According to DFT (PBEsol), ZnAuSr2 in R3m, no. 160 has a formation energy of -0.45 eV/atom.

At the DFT (PBEsol) level, PrNiSi in P4/nmm shows a formation energy of -0.72 eV/atom.

According to BEEF-vdW, AuCuKFrTe2 in P3m1, no. 156 has a formation energy of -0.62 eV/atom.

According to DFT-LDA, Hg2SO4 in P2/c, no. 13 (remark: doubtful: it includes the strain energy of another functional's geometry) has a formation energy of -1.21 eV/atom. Measurements on it find a formation enthalpy of -740 kJ/mol (298.15 K, CODATA evaluation of measurements).

At the DFT (r2SCAN) level, ZnIr3Mg2Y3 in Amm2, no. 38 shows a formation energy of -0.72 eV/atom.

At the DFT (r2SCAN) level, Sc3CoAl in C2/m shows a formation energy of -0.27 eV/atom.

At the DFT (PBEsol) level, Sn4C2AsSe in P-6m2, no. 187 shows a formation energy of 0.56 eV/atom.

According to DFT (r2SCAN), Mo5Si2As in Fmmm, no. 69 has a formation energy of -0.28 eV/atom.

According to DFT (r2SCAN), GaCr2N in R-3m, no. 166 has a formation energy of -0.38 eV/atom.

At the r²SCAN+rVV10 level, RhGe in Pnma shows a formation energy of -0.57 eV/atom. Measurements on it find a formation enthalpy of -110 kJ/mol (by direct synthesis calorimetry).

According to vdW-DF-cx, AlCaSiN3 in Cc, no. 9 has a formation energy of -1.47 eV/atom.

According to DFT (r2SCAN), KCuHfS3 in Cmcm has a formation energy of -1.50 eV/atom.

At the DFT (r2SCAN) level, PbScIn9HfB12O36 in P3, no. 143 shows a formation energy of -2.44 eV/atom.

According to WC, WNb2HfN4 in Pmm2, no. 25 (remark: doubtful: it includes the strain energy of another functional's geometry) has a formation energy of -1.17 eV/atom.

According to DFT (r2SCAN), B2 AlCo has a formation energy of -0.52 eV/atom. In the lab, it shows a formation enthalpy of -26.4 kcal/mol, or -0.572 eV/atom (CsCl type).

At the DFT (r2SCAN) level, Cu4As in I4/m shows a formation energy of 0.06 eV/atom.

According to r²SCAN+U, FeMg3O4 in C2/m, no. 12 has a formation energy of -2.63 eV/atom.

According to DFT (r2SCAN), Li3FrCl4 in Cmcm, no. 63 has a formation energy of -2.09 eV/atom.

According to DFT (r2SCAN), Co8TaZr3 in R3m, no. 160 has a formation energy of -0.16 eV/atom.

At the rSCAN level, ScInN2 in P4/nmm (remark: doubtful: it includes the strain energy of another functional's geometry) shows a formation energy of -1.06 eV/atom.

According to DFT (r2SCAN), Cu2AuSnSe4 in I-42m has a formation energy of -0.25 eV/atom.

At the DFT (r2SCAN) level, BaSrHgSn in F-43m shows a formation energy of -0.74 eV/atom.

According to DFT (PBEsol), K2HSeI in P21/m has a formation energy of -1.06 eV/atom.

According to DFT (r2SCAN), rhombohedral TaBiBa2O6 has a formation energy of -2.81 eV/atom.

At the r²SCAN+rVV10 level, hcp Zn in P63/mmc (no spin) shows a formation energy of 0.00 eV/atom.

At the r²SCAN+U+rVV10 level, MnKCsBr4 in P21/m, no. 11 shows a formation energy of -1.70 eV/atom.

According to PET-OMAD-S (machine-learned potential), MgAgSr2 in Amm2, no. 38 has a formation energy of -0.13 eV/atom.

According to DFT (r2SCAN), FeTe2 in C2/m, no. 12 has a formation energy of -0.04 eV/atom. As measured, FeTe2 (ε, Pnnm) has a formation enthalpy of -17.3 kcal/mol (298 K).

At the DFT (r2SCAN) level, NbVO5 in P42/m shows a formation energy of -2.54 eV/atom.

At the DFT (r2SCAN) level, NbSn2AlO6 in R3, no. 146 shows a formation energy of -2.37 eV/atom.

At the r²SCAN+U level, MnSr2TeO6 in P21/c, no. 14 shows a formation energy of -2.42 eV/atom.

According to DFT (r2SCAN), Sn2Ni2TiMg in R3m, no. 160 has a formation energy of -0.36 eV/atom.